Crystal & Space group & Case & Theory & Volume [Å³ per atom] & observed \\
\hline
AgTlMnTe$_2$ & F222 & - & SevenNet-l3i5 (machine-learned potential) & 30 & - \\
CoTeCl & C2/m & - & rVV10 & 22 & - \\
Ag$_2$SbTeSe$_2$ & Cmc2$_1$ & - & r2SCAN+rVV10 & 30 & - \\
Ga$_4$AlP$_3$As$_2$ & R3m & - & PBEsol & 21 & - \\
CePdTl & P$\bar{6}$2m & - & r2SCAN & 24 & volume 23.44 Å³/atom (diffraction) \\
hcp Ho & P63/mmc & - & BLYP & 32 & volume 31.12 Å³/atom (diffraction) \\
Y$_6$Ru$_5$Zn & Cmmm & - & r2SCAN & 20 & - \\
BaSr$_4$La & Amm2 & - & PET-OMat-S (machine-learned potential) & 52 & - \\
MgZn12 & I4/mmm & - & r2SCAN & 15 & - \\
hexagonal niobium disilicide & - & - & PBEsol & 14 & volume 14.60 Å³/atom (diffraction) \\
Au$_2$GaBO$_4$ & I$\bar{4}$ & - & r2SCAN & 11 & - \\
C5H14ClN3 & P21/c & at 8 GPa & rVV10 & 7 & C5H14ClN3 (P21/c) at ambient pressure: volume 8.91 Å³/atom (120 K, diffraction) \\